Calculated properties

Q: What does PET-OMAD-S (machine-learned potential) give for WSi₃C₄ (P3m1)?
A: The energy of formation is 0.03 eV/atom.

Task: estimate the DFT-PBEsol result for Zr2Ni (I4/mcm).
Answer: energy of formation -0.35 eV/atom
In the lab, it shows a formation enthalpy of -112 kJ/mol (powder, calorimetry).

Task: estimate the r2SCAN+rVV10 result for Cs₂PdBr₄ (cesium tetrabromopalladate) (I4/mmm).
Answer: energy of formation -1.36 eV/atom

Task: estimate the DFT-r2SCAN result for Li₂CaCrO₄ (I4̄2m).
Answer: energy of formation -2.48 eV/atom